Computed values

According to DFT-r2SCAN, lanthanum zirconium oxide pyrochlore has a La root mean square displacement (1D RMSD) at 0 K of 0.035 Å, a Zr root mean square displacement (1D RMSD) at 0 K of 0.033 Å and an O root mean square displacement (1D RMSD) at 0 K of 0.058 Å.

According to r2SCAN+rVV10, AgCaSbTe3 [P21/m, No. 11] has a hole effective mass along b of 0.34 m0, a hole effective mass along the a axis of 2.7 m0 and a mh* (⊥ ab plane) of 12 m0.

At the DFT-PBEsol level, a (11-20)-oriented surface of CuBe3AlO5 (copper beryllium aluminum oxide) [R3m, No. 160] shows an E_vac − E_VBM of 4.7 eV.

According to r2SCAN+U, MnGdTeO6 [C2/c, No. 15] has an E_hull of 0.0 meV per atom, a ρ of 6.31 g/cm^3 and a DFT+SOC formation energy of -2.239 eV per atom.

In experiments on Bi2S3 (Pnma), the electron mass is 0.76 m_e (polycrystal, 3.4e+19 carriers per cm³, 295 K). At the r2SCAN+rVV10 level, Bi2S3 [C2/m] shows an effective mass of electrons along the crystallographic b axis of 0.25 m0, an effective mass of electrons at an angle of 24° to the crystallographic c axis of 0.29 m0 and a me* at 5° from [101] of 2.2 m0.

At the DFT-r2SCAN level, KRhF6 (potassium rhodium fluoride) [R-3, No. 148] shows a single-crystal elastic constant C15 of -0.3 GPa.

According to DFT-HSE06, stannic selenide [I-42d, No. 122] (uniaxially strained by -4.5% along [110]) (remark: without LO-TO splitting) has a highest-frequency Γ mode without LO–TO splitting of 247 1/cm.

At the r2SCAN+U level, Bi3FeCr2O12 (bismuth iron chromium oxide) [C2/c, No. 15] shows a Bader volume averaged over Bi sites of 17.5 Å^3, a Bader volume averaged over Fe sites of 8.9 Å^3, a Bader volume averaged over Cr sites of 6.8 Å^3 and a Bader volume averaged over O sites of 13.8 Å^3.

According to rVV10, Hf-site Nb (site 1 of 2) in Ti2Hf2S5Se3 [P3m1, No. 156] (substituted fraction x = 1/8) has a substitution energy of 1.6 eV.

According to DFT-HSE06, In3AlP2Sb2 [Cmm2] has a calculated minimum direct band gap of 0.705 eV.

At the DFT-r2SCAN level, the Sc-Mg-Sn compound ScMg2Sn3 [Cmmm, No. 65] shows an absolute value of eQV_zz/h at the magnesium nucleus of 1.64 MHz and a Mg NQR frequency ν_NQR (highest line) of 0.488 MHz.

According to DFT-r2SCAN, D022 VAl3 [I4/mmm] has a relative volume increase due to zero-point motion of 0.67 % of volume, a mean atomic volume Vat (T = 300 K) of 14.61 Å3/atom, a theoretical density at a temperature of 300 K of 3.75 g/cm^3, a B_static of 132 GPa, a bulk modulus K at T = 0 K of 129 GPa and a bulk modulus K at room temperature of 127 GPa.

At the r2SCAN+rVV10 level, NiAu2(NH3)2(CN)4 [C2/c, No. 15] shows a bulk modulus B0 of 28 GPa.

According to r2SCAN+rVV10, Na2RuI6 [R-3] has a C44 of 7.55 GPa, a largest single-site spin moment (m_max) of 1.496 μB and a VRH Poisson's ratio of 0.285.

According to DFT-r2SCAN, the K-Hg compound KHg2 [Imma, No. 74] has a Drude plasma frequency of 4.15 eV, an rms electron group velocity at EF of 6.12 ×10⁵ m/s, a figure of merit ρ0λ of 19.0 ×10⁻¹⁶ Ω m², a lowest free-carrier plasma energy of 3.76 eV, a ħω_p (max) of 4.51 eV and a figure of merit ρλ along the optimal transport axis of 16.4 ×10⁻¹⁶ Ω m².

At the r2SCAN+SOC level, hole-type charge carriers in Mg2P2Se6 [R-3, No. 148] shows a Seebeck coefficient S at room temperature and doping concentration 1e+18 cm⁻³ of 625 uV/K, a Seebeck coefficient S at room temperature and doping concentration 1e+19 cm⁻³ of 427 uV/K, a Seebeck coefficient S at room temperature and doping concentration 1e+20 cm⁻³ of 229 uV/K and a Seebeck coefficient S at room temperature and doping concentration 1e+21 cm⁻³ of 54 uV/K.